Computed values

Formula; Space group; Case; Theory; Driving force to decompose in water at pH 8 and 1.23 V [eV per atom]; Share of its atoms other than O and H that dissolve or leave as gas at pH 8 and 1.23 V [%]; Volume of the solids with oxygen that it turns into at pH 8 and 1.23 V, over its own
rhombohedral Ba3(AsO4)2; R-3m; pH: 8; a Pourbaix diagram (r²SCAN, with tabulated energies of ions and oxides); 0.08; 100; 0.0